Formula; Space group; Functional; Average volume per atom [Å³/atom]; experiment
LaCu2; P6/mmm; DFT-r2SCAN; 21; volume 20.76 Å³/atom (diffraction)